| crystal | space group | system | method | remark | result | experiment |
|---|---|---|---|---|---|---|
| ScSbTe3 | Pnma | - | HSE06 + SOC | - | undoped conductivity over relaxation time (a, 600 K) 0.00028 ×10¹⁸ per Ω m s; undoped conductivity over relaxation time (a, 900 K) 0.0083 ×10¹⁸ per Ω m s; undoped conductivity over relaxation time (b, 600 K) 0.0015 ×10¹⁸ per Ω m s; undoped conductivity over relaxation time (b, 900 K) 0.055 ×10¹⁸ per Ω m s; undoped conductivity over relaxation time (c, 600 K) 0.00031 ×10¹⁸ per Ω m s; undoped conductivity over relaxation time (c, 900 K) 0.0090 ×10¹⁸ per Ω m s | - |
| GeHfTe | P4/nmm, #129 | - | r2SCAN | - | shear modulus 33 GPa; Young's modulus 78 GPa | - |
| CaF$_5$Ti | P2$_1$/c, #14 | - | HSE06 | - | calculated least direct gap 3.31 eV | - |
| IrNi$_2$O$_6$Zn | R3, #146 | - | r2SCAN+U | - | elastic constant (C11) 278 GPa; elastic constant (C12) 140 GPa; elastic constant (C13) 115 GPa; elastic constant (C33) 245 GPa; elastic constant (C44) 57.7 GPa; elastic constant (C14) 18.4 GPa | - |
| cubic InP(110)/body-centered cubic Ag$_3$PO$_4$(110) junction | - | - | r2SCAN+rVV10 | - | work of separation 1.19 J/m²; shortest distance across 2.20 Å; interface dipole 0.395 eV | - |
| Cu$_4$Li$_3$NiO$_8$ | C2/m, #12 | - | r2SCAN+U | - | states at the Fermi level per eV per atom of its element (Cu 3d) 0.46; states at the Fermi level per eV per atom of its element (Ni 3d) 0.045; states at the Fermi level per eV per atom of its element (O 2p) 0.29 | - |
| Y2Ge | P-62m | - | r2SCAN | - | log moment slope with log volume 0.13; hydrostatic bulk modulus 68.4 GPa | - |
| Na2HgGeBr6 | R3 | - | r2SCAN+rVV10 | - | energy above hull 54 meV/atom; cohesive energy 2.61 eV/atom; density 4.42 g/cm³; formation energy with spin-orbit coupling -1.015 eV/atom | - |
| Ag$_2$LiO$_4$P | I$\bar{4}$, #82 | - | r2SCAN shifted to the HSE06 gap | - | refractive index at long wavelengths 1.83; electronic permittivity 3.33; refractive index at 589 nm 1.86; birefringence at long wavelengths 0.012; birefringence at 589 nm 0.017; Abbe number 35 | - |
| alpha-TeO2 | P41212 | - | r2SCAN+D3(BJ) | - | volume 14.7 Å³ per atom | volume 14.70 Å³/atom (diffraction) |
| F$_5$GaSr | C2/c, #15 | - | r2SCAN | - | highest phonon frequency 663 cm-1; highest longitudinal phonon frequency at gamma 663 cm-1; mean phonon frequency 261 cm-1; Debye temperature of the mean phonon frequency 502 K; widest phonon gap 14 cm-1; zero point energy 48.6 meV/atom | - |
| BaGe$_2$Rh$_2$ | I4/mmm, #139 | - | HSE06 + SOC | - | undoped Seebeck coefficient with scattering by density of states (300 K) -1 μV/K; undoped Seebeck coefficient with scattering by density of states (600 K) 1 μV/K; undoped Seebeck coefficient with scattering by density of states (900 K) 4 μV/K | - |
| Cd$_6$S$_4$SeTe | Cm, #8 | - | PBEsol | doubtful | hole mass (harmonic mean over directions) 0.245 m_e | - |
| YCrS3 | Pnma | - | r2SCAN and HSE06 | - | electronic permittivity 8.48; ionic permittivity 8.98; refractive index 2.91; birefringence 0.123; reflectance below the gap 0.239; electronic polarisability 16.2 Å³ per formula unit | - |
| Ag3SeO3F3 | R3 | - | r2SCAN + SOC | The undoped crystal's own electrons and holes change the coefficient by 10 μV/K or more up to 10²¹ per cm³ at 300 K, up to 10²¹ at 600 K and up to 10²¹ at 900 K, and the second set's often at heavier doping and lower temperature too. Those values, of which some even have their sign reversed, hang on the overlap, and on giving electrons and holes the same relaxation time. r2SCAN can close a real gap. HSE06 gives these bands a gap of 0.95 eV; The holes are so heavy that they may hop rather than move in bands, which the calculation assumes | undoped Seebeck coefficient (a, 300 K) -19 μV/K; undoped Seebeck coefficient (a, 600 K) -45 μV/K; undoped Seebeck coefficient (a, 900 K) -61 μV/K; undoped Seebeck coefficient (c, 300 K) -70 μV/K; undoped Seebeck coefficient (c, 600 K) -88 μV/K; undoped Seebeck coefficient (c, 900 K) -97 μV/K | - |
| tetragonal LaOCl | P4/nmm | - | HSE06+D3 | - | formation energy -3.46 eV per atom | formation enthalpy -1014 kJ/mol (powder, average of published experimental values) |
| PbSnO3 | I4/m | at 5 GPa | r2SCAN | - | calculated band gap 2.00 eV | PbSnO3 (Fd-3m) at ambient pressure: band gap 2.8 eV (powder, UV-vis diffuse reflectance) |
| BaGe2O5 | Cmce | holes | HSE06 + SOC | - | Seebeck coefficient at 600 K (doping 1e+18 per cm³) 734 μV/K; Seebeck coefficient at 600 K (doping 1e+19 per cm³) 536 μV/K; Seebeck coefficient at 600 K (doping 1e+20 per cm³) 338 μV/K; Seebeck coefficient at 600 K (doping 1e+21 per cm³) 148 μV/K | - |
| H$_3$O$_8$TiY$_3$ | P2$_1$/m, #11 | - | r2SCAN | - | calculated least direct gap 4.47 eV | - |
| C$_{10}$H$_8$Cl$_2$N$_2$OPb | C2, #5 | - | r2SCAN+rVV10 | - | hole mass (along b) 4.3 m_e | - |
| lithium vanadium disulfide | P6$_3$mc, #186 | - | r2SCAN+rVV10 | the magnetic order is undecided | magnetic moment 0.00 μB per atom | - |
| HfZr2N2 | Immm | - | r2SCAN | - | bulk modulus 200 GPa | - |
| CuRh$_8$ | I4/mmm, #139 | - | HSE06 | - | density of states within about 0.2 eV of the Fermi level 1.029 states/eV per atom | - |
| Fe6Co2PdNi | P4mm | - | EAM (force field) | doubtful: it relaxed to a cell whose proportions differ from the given one's by over 8% | volume 11.8 Å³ per atom | - |
| CrGe2O6 | P42/mnm | - | r2SCAN+U | the magnetic order is undecided | largest atomic moment 1.75 μB; magnetisation 0.00 T; lead of parallel spins over the best other order -0.4 meV per magnetic atom | - |
| NpO$_6$Pa$_2$ | P$\bar{3}$m1, #164 | - | r2SCAN+U | - | electrons per atom (filled shells, Np 5f) 4.2; band centre from the Fermi level (filled shells, Np 5f) -1.02 eV; electrons per atom (filled shells, O 2p) 4.6; band centre from the Fermi level (filled shells, O 2p) -5.60 eV | - |
| ScIn(AsO4)2 | I-4m2 | - | r2SCAN | - | mean Bader basin volume (Sc) 8.3 Å³; mean Bader basin volume (In) 10.7 Å³; mean Bader basin volume (As) 7.6 Å³; mean Bader basin volume (O) 13.4 Å³ | - |
| GdY3Ni4 | Pm | - | r2SCAN | - | magnetisation 0.54 T; spin polarisation at Fermi level 12 % | - |
| NbY on amorphous ZrO2 | - | - | r2SCAN with HSE06 band edges | a learned potential made the glass; doubtful | hole barrier 4.30 eV | - |
| C$_{10}$H$_8$Br$_4$CdN$_2$ | P2$_1$/c, #14 | - | r2SCAN+rVV10 | - | calculated band gap 3.40 eV | - |
| Cl$_3$I$_3$KNb | R3m, #160 | - | r2SCAN+rVV10 | - | distance to the next valence band 0.00 eV | - |
| Au$_3$Ba$_4$Ga | Pmm2, #25 | - | r2SCAN | - | absorption of a small sphere in water (400 to 700 nm) 35 μm²/μm³; absorption of a small sphere in water (700 to 1350 nm) 9.0 μm²/μm³ | - |